- VNaO$_{3}$ (Cc): hybrid DFT (HSE06) calculated least direct gap 3.44 eV; vs lab value: VNaO3 (C2/c): band gap = 3.1 eV (powder, 295 K, diffuse reflectance)
- C$_{14}$H$_{15}$NOS (Pc): hybrid DFT (HSE06) calculated least direct gap 4.49 eV, calculated band gap with spin-orbit coupling 4.49 eV
- CuAu-ordered Ga2SbAs (P-4m2): GW (G0W0 from r2SCAN) calculated least direct gap 0.69 eV, quasiparticle weight at valence top 0.75, quasiparticle weight at conduction bottom 0.76, calculated band gap with spin-orbit coupling 0.51 eV, calculated least direct gap with spin-orbit coupling 0.51 eV; vs lab value: GaAs0.5Sb0.5 (alloy, F-43m): band gap = 0.81 eV
- AuAgCs$_{4}$As$_{2}$ (C2/m): hybrid DFT (HSE06) calculated least direct gap 1.54 eV, calculated band gap with spin-orbit coupling 1.46 eV, calculated least direct gap with spin-orbit coupling 1.50 eV